r2SCAN+rVV10 run on rhombohedral InScTe3 (R3m) finished: volume = 33 Å³/atom
HSE06 run on Ba24W6TcSbO48 (Fm-3m), no spin finished: volume = 17 Å³/atom
r²SCAN run on tetragonal Bi2Pd4Sr (P4_2/mnm) finished: volume = 21 Å³/atom
MACE-MPA-0 (machine-learned potential) run on tetragonal CMgNiRh2 (P4/mmm), -2.4% biaxial strain in the (110) plane finished: volume = 12 Å³/atom
r²SCAN run on tetragonal Ba12O20Ti (P4/nmm) finished: volume = 18 Å³/atom
r2SCAN+rVV10 run on monoclinic Ca4Ge4In3 (C2/m) finished: volume = 24 Å³/atom
PBEsol run on monoclinic CsKO3Sn2 (C2) finished: volume = 23 Å³/atom
r²SCAN run on hexagonal GaP2Zr6 (P-62m), -1.5% biaxial strain in the (0001) plane finished: volume = 19 Å³/atom
OFR2 run on hexagonal MoN2 (P-6m2) finished: volume = 9 Å³/atom
HSE06+D3 run on Kr (P63/mmc), at 8 GPa finished: volume = 29 Å³/atom
r²SCAN run on cubic Mo2O8Zr (P2_13) finished: volume = 18 Å³/atom; vs expt.: Mo2O8Zr (C2/c): volume = 13.00 Å³/atom (diffraction)
r²SCAN run on MnIrZn4 (Cmcm) finished: volume = 14 Å³/atom
PET-MAD-S 1.6+D3(BJ) (machine-learned potential) run on trigonal Hg5MgS2Te4 (P3m1), +1.2% biaxial strain in the (0001) plane finished: volume = 32 Å³/atom
PBEsol run on SnO2 (Ama2) finished: volume = 22 Å³/atom; vs expt.: SnO2 (P42/mnm): volume = 11.91 Å³/atom (diffraction)
r²SCAN run on monoclinic Au2CoHf8 (C2/m) finished: volume = 20 Å³/atom
r²SCAN run on triclinic MoTa2Ti4 (P-1) finished: volume = 17 Å³/atom
r2SCAN+rVV10 run on trigonal Al3CuN2O2 (P-3m1) finished: volume = 9 Å³/atom
r2SCAN+rVV10 run on monoclinic ordered KBa0.5Sr0.5Cl3 (P2_1/c) finished: volume = 33 Å³/atom
PBEsol run on Sc2CuAl3 (R-3m) finished: volume = 17 Å³/atom
r2SCAN+rVV10 run on monoclinic CsMoRbSe4 (P2_1/m) finished: volume = 34 Å³/atom
r²SCAN run on rhombohedral Sc4Hf3Zr2C6N2HF (R3m) finished: volume = 12 Å³/atom
r2SCAN+rVV10 run on monoclinic TcC4H6S4 (C2/m) finished: volume = 13 Å³/atom; vs expt.: volume = 14.07 Å³/atom (293 K, diffraction)
PBEsol run on orthorhombic Hf2Ir3Ni3 (Pmmm) finished: volume = 14 Å³/atom
PBEsol run on monoclinic ordered Li3AuI0.5Br1.5 (C2) finished: volume = 20 Å³/atom
PBEsol run on trigonal CoN2Ti (P3m1) finished: volume = 10 Å³/atom
HSE06 run on tetragonal ordered ZnSn0.5Ge0.5P2 (I-4) finished: volume = 21 Å³/atom
r²SCAN run on rhombohedral CdPbSe2 (R-3m), +2% uniaxial strain along [0001] finished: volume = 26 Å³/atom
r2SCAN+U+rVV10 run on monoclinic Br4Cl2K2W (C2/m) finished: volume = 29 Å³/atom
PBEsol run on orthorhombic GeTi (Pnma) finished: volume = 16 Å³/atom
r²SCAN run on Ag2Zn2AlGaTe6 (P1) finished: volume = 30 Å³/atom
PBEsol run on wurtzite MnTe, -2% biaxial strain in the (10-10) plane (remark: not the ground state) finished: volume = 30 Å³/atom; vs expt.: unstrained MnTe (P63/mmc): volume = 25.25 Å³/atom (diffraction)
r2SCANh run on monoclinic CuHgMn2O6 (C2/m) finished: volume = 14 Å³/atom